Simulation summary

- monoclinic SrRhF7 (P2_1, #4): r²SCAN volume 15.3 Å³/atom
- orthorhombic MoMn2Al2Si4 (C222, #21): r²SCAN density 5.49 g/cm³, cohesive energy 4.47 eV/atom
- HfWN2 (P-6m2), (11-20) surface, 4.4 Å film: PBE density of states within about 0.2 eV of the Fermi level 0.796 states/eV per atom
- tetragonal Ba2CrMoF6 (I4/mmm, #139): PBE density 4.67 g/cm³, cohesive energy 4.27 eV/atom, states at Fermi level 0.37 per eV per atom
- In (I4/mmm), +1% biaxial strain in the (110) plane: PBE+D4 density of states within about 0.2 eV of the Fermi level 0.446 states/eV per atom, mean Fermi velocity 14.96 10⁵ m/s, Drude plasma energy (mean over directions) 10.41 eV, resistivity times mean free path, ρλ (mean over directions) 7.266 10⁻¹⁶ Ω m², mean in-plane stress, positive in tension 0.360 GPa; vs experiment: unstrained In (I4/mmm): plasma energy 10.9 eV (unrestricted Drude plus two-Lorentz fit)
- monoclinic Ti7Rh9 (C2/m, #12): r2SCAN, from the Fermi surface mean plasma frequency 2.38 eV
- monoclinic LiBePO4 (Pc, #7): GW (G0W0 from r2SCAN) calculated band gap 10.25 eV
- trigonal AuCu2In (P3m1, #156): rVV10 density of states within about 0.2 eV of the Fermi level 0.316 states/eV per atom
- monoclinic CsCd4As2I3 (C2, #5): HSE06 calculated least direct gap 1.45 eV, calculated band gap with spin-orbit coupling 1.28 eV
- tetragonal WIr2Cu (P4/mmm, #123): r²SCAN bulk modulus 282 GPa
- β-ThCl4, compare: structure: PBE against the same structure energy in PBE above the lower structure in its try's report 9 meV per atom
- monoclinic ordered GeBr0.5Cl1.5 (P2_1/m, #11): optB86b-vdW, at 0 K, by one route spontaneous polarisation 0.0 μC/cm²
- SrCdBiH (R-3m): r²SCAN volume 26.4 Å³/atom
- SnWO4 (P21/c), gap: G0W0, wavelength: 589, thickness: 500: r2SCAN with independent particles and G0W0's gap spread of the onset of absorption between polarisations 0.16 eV, absorption coefficient at 589 nm 0.00 per μm, electronic permittivity by independent particles 5.10, Abbe number 17.2
- orthorhombic K4P3 (Cmcm, #63): r2SCAN+rVV10 net magnetic moment 0.00 μB/atom
- tetragonal GaB2N2P (I-4m2, #119), using the AlB2N2P cell parameters: PBEsol mean electron effective mass 0.40 m_e
- trigonal BaMg2Sb2 (P-3m1, #164), at 3 GPa: LAK hole mass (harmonic mean over directions) 0.280 m_e
- tetragonal Ba2CaMgSn2 (P-4m2, #115): r²SCAN density 4.43 g/cm³, energy above competing phases 6 meV/atom, cohesive energy 3.15 eV/atom
- hexagonal Ca3InN3 (P6_3/m, #176): r²SCAN density 3.82 g/cm³, cohesive energy 4.02 eV/atom
- CsNbN2 (P41212): PBE calculated least direct gap 1.63 eV
- Na2HgO2 (I4/mmm): PBE+D3 volume 16.0 Å³/atom; vs experiment: volume 15.49 Å³/atom (diffraction)
- naphthalene (C10H8): r2SCAN+rVV10 hole mass in the heaviest direction 16.02 mₑ, holes' distance to the next band at their edge 0.00 eV, electrons' least distance to the next band, among the states near their edge 0.09 eV, holes' least distance to the next band, among the states near their edge 0.00 eV, distance from the electrons' edge to the other spin's 0.00 eV, distance from the holes' edge to the other spin's 0.00 eV
- rhombohedral MoS2, isolated sheet, 4-layer: LDA cleavage energy 0.22 J/m2
- monoclinic B2PN (Cm, #8): r2SCAN+rVV10 hole mass (harmonic mean over directions) 0.468 m_e